Computed values

DFT-r2SCAN gives KFeS2 (space group C2) a cell volume per atom of 26.3 Å³/atom. As measured, KFeS2 (C2/c) has a volume of 24.80 Å³/atom (diffraction).

r2SCAN+rVV10 predicts that BaAg2CdSb2 (space group R-3m) has a ρ of 7.12 g/cm^3, an E_compound − E_competing phases of 15 meV atom⁻¹, a cohesive energy per atom of 3.09 eV/atom and a DOS at the Fermi level of 0.05 per eV per atom.

DFT-r2SCAN gives PdAl (space group P213) an electrical resistivity due to phonon scattering at 300 K in the direction of highest conductivity, calculated with r²SCAN of 13.54 micro-ohm cm, a resistivity anisotropy ρ_max/ρ_min (r2SCAN) of 1, a resistivity due to phonon scattering at 77 K, calculated with Ziman's formula of 1.82 micro-ohm cm, a temperature coefficient of the phonon-limited resistivity at 300 K in r2SCAN of 0.38 % per K, a r2SCAN Drude scattering time τ at 300 K of 20.4 fs and an intraband plasma energy at the r2SCAN level of 4.21 eV.

r2SCAN+rVV10 predicts that RbLa2AsS2 (space group P-3m1) (remark: the crystal is unstable) has a reaction energy for loss of solid sulfur of 3.50 eV per S atom.

DFT-r2SCAN predicts that RbCuCl3 (space group C2/c) has a current spin polarization along the optimal direction of 0.0 %, a largest altermagnetic band splitting of 0.00 eV, an average altermagnetic (AM) splitting of opposite-spin bands of 0.000 eV and an energy gain of the most stable altermagnetic configuration over the lowest non-altermagnetic one of -6.8 meV per magnetic atom.

r2SCAN+rVV10 predicts that Cr2OSI2 (space group Pmm2) has a cell volume per atom of 23.2 Å³/atom.

r2SCAN+rVV10 with independent particles and HSE06's gap, at 589 nm predicts that SeBr2Cl2 (space group P2/c) has a birefringence at 589 nm (if below the direct band gap) of 0.647 and a sub-direct-gap refractive index n(589 nm) of 2.75.

DFT-r2SCAN gives YFe2P2 (space group I4/mmm) a rigidity modulus of 113.1 GPa and a Young's modulus of 253 GPa.

DFT-PBEsol predicts that CdScInSe4 (space group P222) has a cell volume per atom of 28.3 Å³/atom.

DFT-PBE predicts that a phosphorus-for-tellurium substitution (P_Te) (3-fold site) in a sheet of Sb2Te3 (3.7% P) has a calculated largest energy gap near the Fermi level of 0.688 eV and a calculated energy gap between occupied and unoccupied states of 0.000 eV.

DFT-r2SCAN gives K2MgSnS4 (space group P2/m) a conduction-band density of states effective mass of 0.54 m₀, a m*e along the lightest axis of 0.30 m₀, an electron effective mass in the heaviest direction of 0.65 m₀, an energy separation to the next conduction band at the CBM of 3.20 eV, a hole density-of-states effective mass of 3.54 m₀ and an effective hole mass mh* along the direction of smallest mass of 0.54 m₀.

r2SCAN+rVV10 gives Ni4Bi13I6 (space group Immm) a cell volume per atom of 31.6 Å³/atom.

DFT-r2SCAN predicts that Pd3HgSn8 (space group Pm-3m) has a B0 of 74 GPa.

B3LYP gives ScCuS2 (space group P3m1) (+0.8% uniaxial strain along [0001]) a calculated direct band gap of 2.835 eV. Experimentally, unstrained ScCuS2 (P3m1) has a smallest direct gap of 2.3 eV (optical absorption).

DFT-r2SCAN gives LaIrAl2Si (space group I4mm) a ρ of 7.08 g/cm^3, an E_compound − E_competing phases of 8 meV atom⁻¹, a cohesive energy per atom of 5.49 eV/atom and a DOS at the Fermi level of 0.44 per eV per atom.

PBE+D3(BJ) gives Zn2SSe (space group P-4m2) (+1.5% biaxial strain in the (001) plane) a cell volume per atom of 21.2 Å³/atom.

DFT-HSE06 predicts that AgP2 (space group P21/c) has a calculated VBM–CBM gap of 1.21 eV.

PBE+D3(BJ) gives a sheet of 1T-HfSe2 (space group P-3m1) (1 layer) a cleavage energy Ecl of 0.43 J/m2.

DFT-r2SCAN predicts that Mn3O(CN2)2 (space group R3m) has a ρ of 3.73 g/cm^3, an E_compound − E_competing phases of 51 meV atom⁻¹ and a cohesive energy per atom of 5.28 eV/atom.

DFT-PBE predicts that BaAuP (space group P63/mmc) has a magnetic moment per atom of 0.00 Bohr magnetons per atom.

r2SCAN+rVV10 predicts that Cs2LiIr(CN)6 (space group Fm-3m) has a ΔEf of -0.32 eV/atom.

DFT-PBEsol gives InScN2 (space group P3m1) (-2% uniaxial strain along [1-100]) an E(ε) − E(0) of 2.540 meV atom⁻¹ and a tension-positive uniaxial stress of -2.660 GPa.

r2SCAN+rVV10 predicts that YBrCl4 (space group P21) (no spin) has a calculated minimum direct band gap of 2.00 eV.

DFT-HSE06 predicts that BaGaSnH (space group P3m1) has a calculated minimum direct band gap of 0.81 eV, a ρ of 5.61 g/cm^3 and an E_compound − E_competing phases of -21 meV atom⁻¹.

DFT-r2SCAN predicts that Na2WS4 (space group I-42m) has a ρ of 3.14 g/cm^3, an E_compound − E_competing phases of 25 meV atom⁻¹ and a cohesive energy per atom of 4.10 eV/atom.

DFT-PBEsol predicts that Sc5Tl3 (space group P63/mcm) has a ΔEf of -0.35 eV/atom.

DFT-r2SCAN predicts that B2 RhAl (space group Pm-3m) (at 1.5 GPa) has an electron-phonon interaction constant lambda of 0.114 and a mean free path of electrons at 300 K of 61.20 nm.

DFT (LDA) gives YGaN2 (space group P-4m2) a calculated VBM–CBM gap of 0.34 eV.

r2SCAN, from the optical spectrum gives CuHgS2 (space group I-42d) a plasma frequency ωp of the free electrons of 3.48 eV.

r2SCAN+rVV10 predicts that K3Be4(P3O10)(PO4)2 (space group C2) has a lowest Γ-point optical vibrational wavenumber of -8 cm-1 and a highest optical phonon frequency for q → 0 including the nonanalytic term of 1308 cm-1.

r2SCAN+U predicts that Li6Mn3Sn5O16 (space group P1) has a ΔEf of -2.04 eV/atom.

DFT-r2SCAN predicts that Ca2NiGe6 (space group C2/m) has a ρ of 5.39 g/cm^3, an E_compound − E_competing phases of 31 meV atom⁻¹, a cohesive energy per atom of 3.98 eV/atom and a DOS at the Fermi level of 0.25 per eV per atom.